* KPb₂Cl₅ (potassium lead chloride) in P2₁/c: BLYP V/N 35.2 A^3/atom [measured: volume 27.44 Å³/atom (diffraction)]
* Co₂Fe₀.₇₅V₀.₂₅Al in Fm-3m, random mixed crystal: DFT (r2SCAN) V/N 11.4 A^3/atom
* Lu₃InS in Pm-3m: MS-PBEl V/N 24.6 A^3/atom
* LaInSn₂Br₈ in P2/m: r²SCAN+rVV10 V/N 36.4 A^3/atom
* Ba3Cu2F12 in Pnnm: DFT (r2SCAN) V/N 14.4 A^3/atom
* C₂H₅FeN₂O₂S in P2₁/c: r²SCAN+rVV10 V/N 11.2 A^3/atom [measured: volume 11.78 Å³/atom (100 K, diffraction)]
* Sn4Si3C in P3m1: DFT (PBEsol) V/N 24.1 A^3/atom
* PdZnAs in F-43m: DFT (r2SCAN) V/N 17.4 A^3/atom
* Sc₅Zr₄N₁₀ in C2/m: DFT (r2SCAN) V/N 12.2 A^3/atom
* CaIrGa₃Al in Pmma: DFT (r2SCAN) V/N 18.2 A^3/atom
* LaRh₂B₂P in I4/mmm: r²SCAN-L V/N 15.2 A^3/atom
* CsBiCdTe₃ in Cmcm: r²SCAN+rVV10 V/N 37.8 A^3/atom